K2FeF6 (No. 12) by r2SCAN+U -> volume 14.1 Å³/atom
Ti4V2Ga3C3 (No. 15) by DFT-r2SCAN -> volume 12.9 Å³/atom
Zn5CdS5Se (No. 3) by DFT-HSE06 -> volume 21.3 Å³/atom
Ta3Nb3Zn2 (R32), 1 + 1 superlattice by SevenNet-0 (machine-learned potential) -> volume 17.3 Å³/atom
HgNiPuO6 (C2/c) by r2SCAN+U -> volume 13.8 Å³/atom
Sr2Ca3O5 (No. 11) by DFT-r2SCAN -> volume 15.1 Å³/atom
K2TbNpO6 (No. 225) by DFT-r2SCAN -> volume 15.6 Å³/atom
Ba4H4At3Cl (No. 107) by DFT-PBEsol -> volume 28.1 Å³/atom
Cs2Cu5Se4 (Cmcm) by DFT-r2SCAN -> volume 23.4 Å³/atom
In5Al3N4Sb4 (No. 160) by DFT-PBEsol -> volume 20.5 Å³/atom
cubic K2SnCl6 by DFT-PBEsol -> volume 27.1 Å³/atom [expt.: volume = 27.64 Å³/atom (diffraction)]
Cu2ZnSnS4 (P-42m), -1.2% biaxial strain in the (001) plane by DFT-r2SCAN -> volume 19.6 Å³/atom [expt.: unstrained Cu2ZnSnS4 (I-4): volume = 20.02 Å³/atom (293 K, diffraction)]
GaSe (No. 58) by DFT-PBEsol (remark: doubtful: two programs disagree under PBEsol) -> volume 25.7 Å³/atom [expt.: GaSe (P63/mmc): volume = 24.13 Å³/atom (diffraction)]
HfSiSe (No. 129) by r2SCAN+rVV10 -> volume 18.0 Å³/atom [expt.: volume = 18.27 Å³/atom (diffraction)]
ScAl4Sb5 (No. 82) by B1WC -> volume 30.1 Å³/atom
ReInAl2 (No. 139) by DFT-HSE06 -> volume 16.0 Å³/atom
Sr2AgAuO4 (No. 12), (100) plane strained biaxially by +0.5% by PBEsol+D3(BJ) -> volume 15.0 Å³/atom
ZrTiIr4Cu2 (No. 123) by MACE-MPA-0 (machine-learned potential) -> volume 14.7 Å³/atom
Nb2Mo2CN3 (P3m1) by PET-OMAD-S (machine-learned potential) -> volume 10.4 Å³/atom
Fe2Co5Ni (No. 139), -3% axial strain in the [001] direction by DFT-r2SCAN -> volume 11.0 Å³/atom
Al6N3P2As (No. 25) by DFT-r2SCAN -> volume 12.4 Å³/atom
NbInSn (P21/c) by DFT-r2SCAN -> volume 22.5 Å³/atom
MoSi2-type Au2Al (I4/mmm) by DFT-r2SCAN -> volume 16.4 Å³/atom
Sr4Te3 (No. 166), -1% axial strain in the [11-20] direction by DFT-PBEsol -> volume 39.3 Å³/atom